- Al2Rb2SSe3 (space group P1, triclinic), P = 3 GPa: AK13 calculated band gap 4.8 eV
- C9H14O4S (space group P-1, triclinic): HSE06 calculated band gap 5.6 eV
- MnNi4Ir (space group Cmmm): r2SCAN calculated band gap 0.0 eV
- LiLaS2 (space group I41/amd), on the lattice of LiYS2: HSE06 calculated band gap 2.4 eV
- C2H9N4O4P (space group Cc, monoclinic): RS-DDH calculated band gap 8.6 eV
- Li3N (space group Pm-3m), -1.5% uniaxial strain along [001]: PBEsol calculated band gap 0.8 eV; vs measured: unstrained Li3N (hexagonal alpha-Li3N, P6/mmm): band gap 2.18 eV (single crystal, optical measurement)
- MgZn5Se2Te4 (space group P3m1): rev-vdW-DF2 calculated band gap 0.7 eV
- Cr2HoKO8 (space group P-3m1, trigonal): HSE06 (remark: 4f levels left out) calculated band gap 4.0 eV
- C7H8N2S (space group P2_1/c, monoclinic): HSE06 calculated band gap 3.7 eV
- Hf3O8Zr (space group Pmmm, orthorhombic): HSE06 calculated band gap 5.1 eV
- BiHf (space group Cmcm, orthorhombic): rev-vdW-DF2 calculated band gap 0.0 eV
- AlGaInN3 (space group P3m1, trigonal): PBEsol calculated band gap 0.8 eV
- AlGaIn2Se4 (space group P1, triclinic), +0.8% (001) biaxial strain: sX-LDA calculated band gap 0.6 eV
- SSb2Sr4 (space group Cmce, orthorhombic): HSE06 calculated band gap 1.6 eV
- CGe2Si5 (space group I-42m), +1.5% shear strain between [110] and [001]: HISS calculated band gap 1.0 eV
- paramelaconite (Cu4O3): MS2 calculated band gap 0.8 eV; vs measured: Cu4O3 (paramelaconite, I41/amd): optical gap 1.75 eV (298 K, approximate, sputtered film, direct allowed transition assumed, Tauc plot)
- Sr4RhBr5 (space group C2/m): HSE06 calculated band gap 1.4 eV
- Cs3RbCr3GeBr6Cl6 (space group R-3m): HSE06 calculated band gap 1.6 eV
- GeN4SiZn2 (space group Pmn2_1, orthorhombic): DD-RSH-CAM with spin-orbit coupling calculated band gap 4.1 eV
- Ac4N2STe2 (space group C2/m, monoclinic): HSE06 calculated band gap 1.5 eV
- Nb2VS4 (space group Pmma): r2SCAN calculated band gap 0.3 eV
- MoNbSe3Te (space group P3m1, trigonal): HISS+SOC calculated band gap 0.0 eV
- Al2HfTi (space group P4/mmm, tetragonal), strained +3% in shear between [001] and [110]: MS-PBEl calculated band gap 0.0 eV
- Rh3Te4 (space group Fd-3m): HSE06 calculated band gap 0.0 eV; vs measured: Rh3Te4 (Cr3S4 type, C2/m): band gap 0 eV (metallic, no gap)
- B37N35 (space group Cm, monoclinic): HSE06 calculated band gap 2.4 eV
- IrPdTi6 (space group I4/mmm, tetragonal): HSE06 calculated band gap 0.0 eV
- Bi2Li3Y (space group P-3m1, trigonal): HSE06 calculated band gap 0.0 eV
- Zr3Co3Zn2Hg (space group Amm2), -3% biaxial strain in the (001) plane: HSE06 calculated band gap 0.0 eV
- (010) Bi3SbTe2 surface (space group C2/c, monoclinic), t_film = 13.9 Å: HSE06 calculated band gap 0.0 eV
- AsP5 (space group Cm, monoclinic): HSE06+D3 calculated band gap 0.8 eV
- KCuRe2O8 (space group P-3): r2SCAN calculated band gap 1.5 eV
- WMoS4 (space group Amm2): r2SCAN+rVV10 calculated band gap 1.1 eV; vs measured: WMoS4 (alloy, P63/mmc): band gap 1.4 eV (photoluminescence at ambient conditions)